Simulation summary

TaPd5Al4 (space group P4/mmm), (110) surface, 6.3 Å film / optPBE-vdW (remark: doubtful: it includes the strain energy of another functional's geometry) / surface energy γ 1.40 J m⁻²
monoclinic I6MgPb2 (space group C2/m, monoclinic), atomically thin sheet, 2-layer slab / HISS+SOC / surface ionization potential (IP) 6.69 eV
triclinic FInTe (space group P-1, triclinic) / PBEsol+D3 (remark: doubtful: it includes the strain energy of another functional's geometry) / formation energy per atom -1.22 eV/atom
hexagonal AcGe3V (space group P63/mmc, hexagonal), (0001) surface plane / GGA-PBEsol / work function 3.54 eV
cubic palladium monogermanide (space group P213, cubic) / vdW-DF3-opt2 / average volume per atom 15.9 Å3/atom; vs lab value: PdGe (Pnma): volume 15.75 Å³/atom (diffraction)
trigonal Gd2MoO9Ra3 (space group P-3m1, trigonal) / r²SCAN / avg. Bader vol. (Ra) 26.6 Å³ / avg. Bader vol. (Gd) 14.1 Å³ / avg. Bader vol. (Mo) 8.4 Å³ / avg. Bader vol. (O) 14.3 Å³
La2FeGa2Ge4 (space group I4/mmm) / r²SCAN / EFG tensor eigenvalue Vzz for La -0.55 ×10²¹ V/m² / La quadrupolar asymmetry parameter ηQ 0.28 / La quadrupolar coupling magnitude 2.73 MHz / highest-frequency La NQR line 0.581 MHz / EFG tensor eigenvalue Vzz for Fe 2.90 ×10²¹ V/m² / Fe quadrupolar asymmetry parameter ηQ 0.25
BeHgSiGeAs4 (space group I-4), 3 + 3 superlattice / GGA-PBEsol / formation energy per atom -0.05 eV/atom
triclinic H7O9P3Rb2 (space group P-1, triclinic) / r²SCAN / single-crystal elastic constant C45 1.8 GPa / single-crystal elastic constant C46 -0.3 GPa / single-crystal elastic constant C56 2.2 GPa
Chevrel-phase Mo6S8U, (10-10) in-plane biaxial strain of +3%, no out-of-plane cell relaxation / GGA-PBEsol (remark: doubtful: the result may have an error that comes from the set-up or the analysis) / largest atomic spin magnetic moment 2.152 Bohr magnetons
monoclinic C5H4N2O4Zn (space group P21/c, monoclinic) / r2SCAN+rVV10 / shear modulus μ 13.5 GPa / Young's modulus 35.8 GPa / Poisson ratio (ν) 0.32 / volumetric mass density 2.34 g cm⁻³ / bulk modulus 32.5 GPa / universal anisotropy index A^U 1.2
tetragonal At4Cd4Cl3F (space group I-42m, tetragonal) / DD-r2SCANH / calculated lowest direct band-gap energy E_dir 1.965 eV
ZrTiSb (space group Pnma) / r²SCAN / Sb 5p orbital occupancy per atom 3.7 / DOS-weighted average of E − EF over occupied Sb 5p states -3.87 eV
orthorhombic InMn2Rh3 (space group Cmmm, orthorhombic) / r²SCAN / average net Bader charge per Mn atom 0.83 e / average net Bader charge per Rh atom -0.77 e / average net Bader charge per In atom 0.65 e
tetragonal FeMgP2Ru (space group I-4m2, tetragonal) / r²SCAN / free-carrier plasma energy without interband screening 2.57 eV / lowest plasmon excitation energy 21.92 eV / fraction of incident sunlight absorbed by an opaque specimen 51 % / luminous transmittance T_lum for a 10 nm thin film 33 % / mean imaginary part of the interband dielectric function from 800 to 2500 nm 28
orthorhombic GeO5SbY (space group Pbca, orthorhombic) / r²SCAN / energy above hull (E_hull) 0.0 meV atom⁻¹ / crystal binding energy relative to isolated atoms 5.50 eV/atom / volumetric mass density 5.47 g cm⁻³ / formation energy E_f calculated with spin–orbit coupling (SOC) -2.398 eV/atom
hexagonal Al3CoEr2 (space group P63/mmc, hexagonal) / r²SCAN / net magnetisation without the 4f contribution 0.00 μB per formula unit
tetragonal Ga5Y2Zn (space group I4mm, tetragonal) / r²SCAN / average net Bader charge per Y atom 1.49 e / average net Bader charge per Zn atom -0.36 e / average net Bader charge per Ga atom -0.52 e
chalcopyrite lithium gallium ditelluride (space group I-42d, tetragonal) / r2SCAN+rVV10 / formation energy per atom -0.72 eV/atom
Sr5MnS6 (space group C2/m) / r2SCAN+rVV10 / AFM–PM transition temperature TN 2.1 K / mean-field critical temperature 3.0 K / paramagnetic Curie–Weiss temperature -3.5 K / magnon energy bandwidth 0.33 meV
orthorhombic Mg2RuY (space group Cmcm, orthorhombic) / r²SCAN / EFG tensor eigenvalue Vzz for Ru 5.53 ×10²¹ V/m² / Ru quadrupolar asymmetry parameter ηQ 0.72 / Ru quadrupolar coupling magnitude 61.5 MHz / highest-frequency Ru NQR line 17.0 MHz
monoclinic F6SnZr (space group P2/c, monoclinic) / r2SCAN+rVV10 and r2SCAN / strongest IR peak position 397 cm⁻¹ / highest infrared intensity among the vibrational modes 742 km/mol / total infrared intensity 3787 km/mol / largest ωLO among the polar modes 590 cm⁻¹
YH2Br (space group P-3m1) / r2SCAN+rVV10 / energy separation between the two highest valence bands 1.65 eV
cubic F6HfSn (space group Fm-3m, cubic), 119Sn Mössbauer spectroscopy / r²SCAN / isomer shift at Sn nuclei (CaSnO3 or SnO2 standard) 4.72 mm/s / tin quadrupole splitting Δ 0.00 mm/s